Calculated properties

We ran r2SCAN+rVV10 on ZrSnTe3 (Pnma) and found that its effective mass of holes in the b direction is 0.50 m_e, its mh* (∥ a) is 0.84 m_e and its hole effective mass along [001] is 3.4 m_e. We ran BEEF-vdW on Rb2GeF2Cl4 (C2/m) and found that its calculated bandgap energy is 2.8 eV. We ran DFT-r2SCAN on Cr2B3 (Cmcm) and found that its cell volume per atom is 8 Å3/atom. Measurements on it find a volume of 8.10 Å³/atom (diffraction). We ran DFT-r2SCAN on the (011) surface of TlCd2O2(BO3) (P2/m) (remark: may be polar) and found that its E_surf is 0.8 J/m^2. When Sc2GeSe4 (R-3m) is calculated with r2SCAN+D3(BJ), the heat of formation is -0.8 eV per atom. When CuNa2CsBr4 (Cmcm) is calculated with r2SCAN+rVV10, the distance to the convex hull is 24 meV/atom, the cohesive energy of the solid is 3.12 eV per atom and the ρ is 4.02 g/cm³. We ran SevenNet-l3i5+D3(BJ) (machine-learned potential) on MgHg3SSe2Te (Cm) (-1.2% biaxial strain in the (100) plane) and found that its cell volume per atom is 29 Å3/atom. We ran r2SCAN+rVV10 on Ba2F5 (R-3m) and found that its bulk modulus is 65 GPa. We ran DFT-r2SCAN on the (001) surface of FeB-type YNi (Pnma) (ending in YNi over YNi) and found that its vacuum work function is 3.0 eV. When VAl3Mg2S8 (R-3m) is calculated with DFT-r2SCAN, the calculated bandgap energy is 0.8 eV. We ran r2SCAN+rVV10 on the TiN (100) (Fm-3m)/CdP2 (100) (Pna2_1) interface and found that its minimum interfacial distance is 2.46 angstrom and its dipole potential step across the interface is -0.802 eV. We ran DFT-PBEsol on Ni9Pt (P-6m2) (spins ferromagnetic) and found that its DOS within ~0.2 eV of EF is 2.024 states/eV per atom, its spin polarization near the Fermi level is -82.47 % and its maximum local spin moment is 0.691 μ_B.